Calculated properties

r²SCAN predicts that SnCdPb₂Se₄ in P3m1 has a m_h* (harmonic average over directions) of 0.595 m₀. r²SCAN predicts that NiCo₃B₄ in Pm has a reflectivity for light of wavelength 450 nm of 49 %, a reflectivity for light of wavelength 550 nm of 57 %, a reflectivity for light of wavelength 633 nm of 60 % and a reflectivity for light of wavelength 650 nm of 60 %. r²SCAN predicts that TiZnO₃ in Cmc2₁ (remark: signs depend on the cell's orientation) has an EO coefficient r42 of 39.9 pm/V, an EO coefficient r51 of 23.5 pm/V, an EO coefficient r33 of 15.4 pm/V, an EO coefficient r23 of 7.81 pm/V and an EO coefficient r13 of 2.86 pm/V. GGA-PBEsol gives SnCaSe₂ in R3̄m a m_h* (harmonic average over directions) of 0.243 m₀, a polycrystalline shear modulus in the Voigt-Reuss-Hill approximation of 30.06 GPa, a VRH Young's modulus of 75.95 GPa, a second-order elastic constant C11 of 88.39 GPa and a second-order elastic constant C12 of 27.61 GPa. GGA-PBEsol gives ZnCd₂F₆ in P3̄m1 a calculated band gap of 2.31 eV. GGA-PBEsol gives NiFe₃Zr₈ in P422 (remark: without LO-TO splitting) a highest Γ-point phonon frequency of 259 cm^-1. r²SCAN with HSE06 band edges predicts that Sb_{Ge} in eulytine-type Bi₄Ge₃O₁₂ has an emission bandwidth at 300 K for electron capture by a center of charge 0 of 0.76 eV. r²SCAN+rVV10 gives cubic ZnAl₂O₄ (100) covered by tetragonal NbAs (001) a smallest cross-interface atomic separation of 1.85 Å. r²SCAN+U gives La₃Fe₂Cr₂CmO₁₂ in Pmm2 an average electron effective mass of 25.00 m₀. r²SCAN predicts that Ga₃AuZr₄ in Pmm2 has a real part of the dielectric function at 633 nm of -0.13 and an imaginary part of the dielectric function at 633 nm of 13. r²SCAN+rVV10 predicts that the (001) surface of BaYAgSe2S in Cmcm (ending in half a plane of BaAgS over Se) has an E_surf of 0.80 J/m2. AM05 predicts that Cs₂SeN₂ in R3̄m has a V/N of 30.9 Å3/atom. r²SCAN+rVV10 gives orthorhombic RuSb₂ (110) covered by cubic SnTe (110) an ideal work of separation of 1.17 J/m2, a smallest cross-interface atomic separation of 2.65 Å and an interface dipole of 0.05 eV. r²SCAN+SOC predicts that ZnPt₃Fe₂ in P4/mmm has a magnetic anisotropy constant K of 3.05 MJ/m³, a magnetic anisotropy ΔE of 0.80 meV per magnetic atom, a magnetocrystalline anisotropy field μ₀H_A of 7.6 T, a magnetic hardness parameter √(K/(μ₀M_s²)) of 1.94, a theoretical maximum energy product of 203 kJ/m³ and a net spin magnetization of 1.01 T. r²SCAN+rVV10 and r²SCAN predicts that La3SbS6 in Cmc21 has an isotropic average of the electronic dielectric tensor of 6.99. r²SCAN+rVV10 predicts that Ag2MgAlSe4 in I-4 has a mean imaginary dielectric constant ε₂ due to interband transitions at wavelengths of 800 to 2500 nm of 5.4. r²SCAN gives Fe₄Zr₄Si₇ in I4/mmm a zirconium 4d occupation number per atom of 3.2, a Zr 4d-band center vs. E_F (occupied states) of -2.51 eV, an iron 3d occupation number per atom of 7.0, a Fe 3d-band center vs. E_F (occupied states) of -2.47 eV, a silicon 3p occupation number per atom of 2.9 and a Si 3p-band center vs. E_F (occupied states) of -3.89 eV. GGA-PBEsol gives CuLiZr₄ in Cmmm a lowest zone-centre optic mode frequency (negative when imaginary) of 108.5 cm^-1. HSE predicts that Ta_{Zr} in amorphous Zr₁₈.₁₈Al₁₈.₁₈O₆₃.₆₄ (at.%) (remark: this method failed its lab check; a learned potential made the glass) has a standard deviation over sites of the +1/0 transition level above the valence band edge of 0.34 eV, a standard deviation over sites of the 0/-1 transition level above the valence band edge of 0.23 eV and a standard deviation over sites of the +1/-1 transition level above the valence band edge of 0.18 eV. r²SCAN+rVV10 predicts that AgF₂ in Pbcn has an rms atomic displacement of silver per Cartesian direction at 298 K of 0.104 Å and an rms atomic displacement of fluorine per Cartesian direction at 298 K of 0.130 Å. r²SCAN predicts that MgCu₂SiSe₂S₂ in Fmm2 has a B/G of 2.51, a longitudinal wave velocity of 5.20 km/s, a S-wave velocity V_S of 2.65 km/s, an average sound velocity of 2.97 km/s, a θ_D of 325 K and a minimum lattice thermal conductivity κ_min of 0.79 W m⁻¹ K⁻¹. r²SCAN predicts that CrTi₂ in I4/mmm has a σ_abs/V for a small spherical nanoparticle in water at λ = 400–700 nm of 13 μm²/μm³ and a σ_abs/V for a small spherical nanoparticle in water at λ = 700–1350 nm of 4.2 μm²/μm³. r²SCAN+U gives Ti₃O₅ in C2/m a V/N of 11.2 Å3/atom. In experiments on Ti3O5 (C2/m), the volume is 10.93 Å³/atom (diffraction). r²SCAN gives Zn₄STe₃ in R3m a lowest zone-centre optic mode frequency (negative when imaginary) of 36.42 cm^-1, a Tr(κ_L)/3 at 300 K of 6.547 W m⁻¹ K⁻¹, a basal-plane (⊥ c) lattice thermal conductivity at T = 300 K of 6.434 W m⁻¹ K⁻¹, a c-axis component of the lattice thermal conductivity tensor at 300 K of 6.773 W m⁻¹ K⁻¹ and a κ_l,avg (300 K, no isotope scattering) of 6.705 W m⁻¹ K⁻¹. r²SCAN+U gives monoclinic Cu₂O₄Se a d_NN(Se–O) of 1.69 Å and a d_NN(Cu–O) of 1.93 Å. r²SCAN+rVV10 gives Fm-3m CaO(100) on Fddd RuAl2(001) an ideal work of separation of 0.931 J/m2, a smallest cross-interface atomic separation of 1.93 Å and an interface dipole of -2.61 eV. r²SCAN predicts that InAu in P6₃/mmc has a L* of 90, a colour parameter a* of 0.00, a colour coordinate b* of 0.00 and a chroma (C*_ab) of 0.00. r²SCAN predicts that Pd₄YGe in Pmma has a σ_abs/V for a small spherical nanoparticle in water at λ = 400–700 nm of 14 μm²/μm³ and a σ_abs/V for a small spherical nanoparticle in water at λ = 700–1350 nm of 4.3 μm²/μm³. r²SCAN gives Al₃KRb₂F₁₂ in R3̄m an energy separation between the two highest valence bands of 0.00 eV. rVV10 predicts that CrSeTe in P3m1 has a lowest zone-centre optic mode frequency (negative when imaginary) of 105.1 cm^-1. r²SCAN predicts that ZrAl3-type Pd3In in I4/mmm (at 600 K) (remark: metallic, and in good metals electrons carry most of the heat; by r2SCAN, their part is 85 W/(m K) at 300 K; the lattice part leaves out scattering by electrons, so may be too high) has an a-axis lattice thermal conductivity of 2.5 W m⁻¹ K⁻¹, a κ_lat (b axis) of 2.5 W m⁻¹ K⁻¹ and a c-axis phonon thermal conductivity k_ph of 3.0 W m⁻¹ K⁻¹. HSE12+SOC gives Rh₃Y₂LaC₆ in C2 a V/N of 13.8 Å3/atom.